In the gas phase, bismuth (Bi) has an electron affinity of 0.94 eV as a free atom.

What is the electron affinity of lead (Pb)? It is 0.36 eV.

The electron affinity of rubidium (Rb) is 0.49 eV.

Cesium (Cs)'s electron affinity is 0.47 eV.